Calculated properties

At the r²SCAN+rVV10 level, glassy Si–O–N (38.3 at.% Si, 32.1 at.% O and 29.6 at.% N) (remark: a learned potential made the glass) shows a phonon heat capacity Cv(100 K) in the harmonic approximation of 0.196 J/(g K), a phonon heat capacity Cv(150 K) in the harmonic approximation of 0.348 J/(g K), a phonon heat capacity Cv(200 K) in the harmonic approximation of 0.486 J/(g K), a phonon heat capacity Cv(250 K) in the harmonic approximation of 0.605 J/(g K), a phonon heat capacity Cv(300 K) in the harmonic approximation of 0.706 J/(g K) and a phonon heat capacity Cv(400 K) in the harmonic approximation of 0.860 J/(g K).
As measured, SrRu2O6 (P-31m) has a highest zone-centre phonon of 632.5 cm⁻¹ (layered hexagonal, Ru honeycomb, powder, 300 K, polarized Raman). At the r²SCAN level, SrRu2O6 (space group P-31m) (remark: without LO-TO splitting) shows a highest Γ-point phonon frequency of 650 1/cm.
At the r²SCAN level, Er2Ni2Ga (space group Immm) shows an unscreened plasma energy of the conduction electrons of 4.12 eV, a minimum Drude plasma frequency over polarization directions of 2.72 eV, a lowest plasmon excitation energy of 14.45 eV, a LSPR quality factor −ε′/ε″ (λ = 633 nm) of 0.08, an αs (opaque sample) of 40 % and a daylight transmission at 10 nm thickness of 25 %.
At the rVV10 level, a two-dimensional crystal of Nb2Sn3S7Se3 (space group Cm) (2-layer stack) shows a cleavage energy Ecl of 0.37 J/m2.
At the r²SCAN level, ordered Sr0.5Ca0.5ZnIn (space group P-3m1) shows a shear modulus G of 33.9 GPa, a modulus of elasticity of 80.6 GPa, a Poisson's ratio σ of 0.19, a density of 5.29 g/cc, a bulk modulus B of 41.3 GPa and a universal anisotropy factor AU of 0.54.
At the HSE06 + SOC level, ordered Ge0.4375Si0.5625 (space group Pm) shows an undoped thermopower S at 600 K with relaxation time inversely proportional to the DOS of 199 μV K⁻¹ and an undoped thermopower S at 900 K with relaxation time inversely proportional to the DOS of 137 μV K⁻¹.
At the r²SCAN+U level, NpMo2O6 (space group P42/mnm) shows a partial DOS of Np 6d states at EF per eV and Np atom of 0.042, a partial DOS of Np 5f states at EF per eV and Np atom of 0.42, a partial DOS of Mo 4d states at EF per eV and Mo atom of 0.40 and a partial DOS of O 2p states at EF per eV and O atom of 0.071.
According to r²SCAN, Rb2SrF4 (space group Pbca) has an average Bader charge of Rb of 0.90 e, an average Bader charge of Sr of 1.69 e and an average Bader charge of F of -0.87 e.